Within HSE06 hybrid DFT, As2S3 in Pnma is found to have a theoretical band gap of 1.8 eV. When As2S3 (amorphous) is measured, the optical gap is 2.5 eV (absorption energy). orthorhombic InIr2Y2 in Immm ((100) biaxial strain, ε = -1.5%) was studied in HSE06 hybrid DFT, where its density of states N(E) averaged over approximately EF ± 0.2 eV equals 0.460 states/eV per atom, its E_strain equals 5.173 meV atom⁻¹ and its average in-plane stress (σxx + σyy)/2 (tensile > 0) equals -2.701 GPa. Within Boltzmann transport at a constant relaxation time (r2SCAN's bands fitted to HSE06's, with spin-orbit coupling), orthorhombic WScB4 in Pbam (temperature: 600, bands: hse06, doping: 20) is found to have a CRTA Seebeck coefficient α at a p-type carrier density of 10²⁰ cm⁻³ and 600 K of 192 uV/K, a hole conductivity effective mass m*c (p = 10²⁰ cm⁻³, T = 600 K) of 0.44 m_0, a complexity factor (p-type, 10²⁰ carriers/cm³, 600 K) of 3.4, a (S²σ)_max for hole doping (CRTA, τ = 10 fs, T = 600 K) of 24.8 μW/(cm K²), a maximum p-type power factor along the best axis at 600 K (τ = 10 fs) of 61.1 μW/(cm K²) and a p-type power factor anisotropy at 600 K (best-axis peak over worst-axis value at the same doping) of 21.7. Within PBEsol0, HgPbSeTe in R3m is found to have a theoretical band gap of 0.9 eV. In2SnO5 in P-1 was studied in r2SCAN+rVV10, where its theoretical density equals 7.24 g cm⁻³, its ΔE vs. competing phases equals 45 meV atom⁻¹ and its E_coh per atom equals 4.76 eV per atom. Within r2SCAN meta-GGA, monoclinic Ba4NaB10O18ClF2 in P2_1/c is found to have a main component Vzz of the EFG tensor at Na of -1.64 ×10²¹ V/m², an asymmetry parameter η of the Na EFG tensor of 0.38, an absolute value of the nuclear quadrupole coupling constant of sodium of 4.12 MHz, a Na NQR frequency ν_NQR (highest line) of 2.11 MHz, a main component Vzz of the EFG tensor at Cl of -4.17 ×10²¹ V/m² and an asymmetry parameter η of the Cl EFG tensor of 0.04. Within r2SCAN+rVV10, orthorhombic NpGaBr4 in Imma is found to have a ΔE to next VB (same spin) of 0.04 eV. Within r2SCAN meta-GGA, monoclinic CsZn4B3O9 in P2/c is found to have a 2p-projected electron count per O site in the occupied bands of 5.2 and an oxygen 2p band centre (filled states only, valence band top at zero) of -3.32 eV. Within r2SCAN with spin–orbit coupling, triclinic PdLiO2 in P-1 is found to have a VB spin splitting of 0.00 meV, a valence-band spin-splitting coefficient α of 0.00 eV Å, a spin-splitting energy ΔE (CB) of 0.00 meV and a SOC-induced spin-splitting parameter α (conduction band) of 0.00 eV Å. monoclinic Sc6As5P in C2/m was studied in r2SCAN meta-GGA, where its elastic stiffness constant C44 equals 73.9 GPa, its elastic stiffness constant C55 equals 73.5 GPa, its elastic stiffness constant C66 equals 61.8 GPa, its elastic stiffness constant C15 equals -16.6 GPa, its elastic stiffness constant C25 equals 16.8 GPa and its elastic stiffness constant C35 equals 0.1 GPa. Within DFT (PBEsol), tetragonal Pd4MnY2As3 in P-4m2 is found to have a volume per atom of 18 Å³ per atom. orthorhombic Cs3Br2F in Cmcm was studied in r2SCAN+rVV10, where its mean Bader atomic volume of cesium equals 38.6 Å^3, its mean Bader atomic volume of bromine equals 45.1 Å^3 and its mean Bader atomic volume of fluorine equals 19.5 Å^3. Within r2SCAN+rVV10, orthorhombic Zn2Rb2SbAs in Pmmn is found to have a theoretical density of 4.54 g cm⁻³, a ΔE vs. competing phases of 10 meV atom⁻¹ and an E_coh per atom of 2.32 eV per atom. Within r2SCAN meta-GGA, Li2CeMnS4 in Imma is found to have an electron effective mass me* along the b direction of 8.0 m_0. Within r2SCAN+U, monoclinic FeZnSi2O6 in C2/c (T = 300 K) is found to have a median velocity of phonons carrying heat along the worst-conducting direction of 2.5 km/s and a median lifetime of heat-carrying phonons along the direction of lowest thermal conductivity of 11 ps. Sr7Cu4Tc6O21 in C2/m was studied in r2SCAN+U, where its theoretical density equals 6.14 g cm⁻³ and its ΔE vs. competing phases equals 29 meV atom⁻¹. Within r2SCAN+rVV10, orthorhombic ZnCdCs2Sb2 in Ibam is found to have an interband part of Im ε(ω) at a photon energy of 0.5 eV of 0.19, an interband part of Im ε(ω) at a photon energy of 0.75 eV of 0.84, an interband part of Im ε(ω) at a photon energy of 1 eV of 0.98, an interband part of Im ε(ω) at a photon energy of 1.25 eV of 1.1, an interband part of Im ε(ω) at a photon energy of 1.5 eV of 2.9 and an interband part of Im ε(ω) at a photon energy of 2 eV of 4.5. Within r2SCAN meta-GGA, orthorhombic ordered Ba0.5Sr0.5In2 in Imm2 is found to have an interband part of Im ε(ω) at a photon energy of 0.5 eV of 28, an interband part of Im ε(ω) at a photon energy of 0.75 eV of 28, an interband part of Im ε(ω) at a photon energy of 1 eV of 24, an interband part of Im ε(ω) at a photon energy of 1.25 eV of 27, an interband part of Im ε(ω) at a photon energy of 1.5 eV of 27 and an interband part of Im ε(ω) at a photon energy of 2 eV of 36. P in place of As at the interface of Pd(001) on GaAs(001) (1.56×10¹⁴ per cm²) was studied in HSE06 hybrid DFT (remark: a coarse k-mesh; an idealized interface; the same calculation in r2SCAN failed its lab check on Si and Ge), where its electron Schottky barrier height shift, doped minus undoped equals 0.00 eV. orthorhombic Ru3ZrHf2Ge2Si in Amm2 was studied in HISS, where its density of states N(E) averaged over approximately EF ± 0.4 eV equals 0.285 states/eV per atom. Within r2SCAN meta-GGA, the (001) surface of AgMnSnS4 in Imma (ending in 2 S over 2 Sn, from the bulk band edges) is found to have a VBM depth below vacuum of 5.9 eV. Within HSE06 with spin–orbit coupling, Cu2InGaTe2Se2 in C2 is found to have an undoped electrical conductivity over relaxation time at 600 K of 0.00068 ×10¹⁸ per Ω m s and an undoped electrical conductivity over relaxation time at 900 K of 0.020 ×10¹⁸ per Ω m s. monoclinic Sn2Pt2Ba in C2/m was studied in r2SCAN meta-GGA, where its Ba 5d partial density of states at the Fermi level per eV per Ba atom equals 0.30, its Pt 5d partial density of states at the Fermi level per eV per Pt atom equals 0.21, its Sn 5s partial density of states at the Fermi level per eV per Sn atom equals 0.061 and its Sn 5p partial density of states at the Fermi level per eV per Sn atom equals 0.35. trigonal AlMgIO6 in P-31c was studied in r2SCAN meta-GGA, where its main component Vzz of the EFG tensor at O equals 13.8 ×10²¹ V/m², its asymmetry parameter η of the O EFG tensor equals 0.51, its absolute value of the nuclear quadrupole coupling constant of oxygen equals 8.57 MHz and its O NQR frequency ν_NQR (highest line) equals 2.46 MHz. Within r2SCAN meta-GGA, rhombohedral PtRaH6 in R-3m is found to have a mean Bader atomic volume of radium of 30.4 Å^3, a mean Bader atomic volume of platinum of 21.4 Å^3 and a mean Bader atomic volume of hydrogen of 8.5 Å^3. Within r2SCAN, at 300 K with vibrations, orthorhombic nickel monosilicide in Pnma is found to have an equilibrium volume at 300 K (r2SCAN + phonons) of 12.03 Å³ per atom. In the lab, NiSi (Pnma) shows a volume of 12.15 Å³/atom (diffraction). hexagonal Ga2La in P6/mmm was studied in r2SCAN meta-GGA, where its density of states N(E) averaged over approximately EF ± 0.2 eV equals 0.457 states/eV per atom, its mean carrier speed at the Fermi energy equals 5.207 10⁵ m/s, its unscreened plasma energy averaged over polarisation directions equals 3.845 eV, its unscreened plasma energy in the basal plane equals 4.077 eV, its c-axis Drude plasma frequency equals 3.333 eV and its orientation-averaged ρλ product equals 18.70 10⁻¹⁶ Ω m². tetragonal InAuF6 in P4_12_12 was studied in r2SCAN meta-GGA, where its n-type DOS effective mass equals 24 m_0, its effective density of states at the conduction band edge at 300 K equals 2.9e+21 cm^-3, its energy separation to the next conduction band equals 0.00 eV, its effective mass of a hole (m*h) equals 12 m_0, its hole density-of-states effective mass equals 13 m_0 and its valence-band effective DOS at 300 K equals 1.1e+21 cm^-3. Within r2SCAN+rVV10, cubic cesium potassium antimonide is found to have a theoretical density of 3.54 g cm⁻³, a ΔE vs. competing phases of -33 meV atom⁻¹ and an E_coh per atom of 1.95 eV per atom. monoclinic In2Mg4AsPN8 in Pm was studied in HSE06 hybrid DFT, where its average of the 4 shortest interatomic distances from the Mg site equals 2.073 angstrom. Within r2SCAN meta-GGA, Ca3AgAu4 in P4/mmm is found to have a ρλ product along the least favorable axis of 15.1 ×10⁻¹⁶ Ω m². CdCu2 Laves phase in P6_3/mmc was studied in r2SCAN meta-GGA, where its percent change in lattice parameter a per 1% change in volume equals 0.33 and its Δc/c (%) per 1% ΔV/V equals 0.33.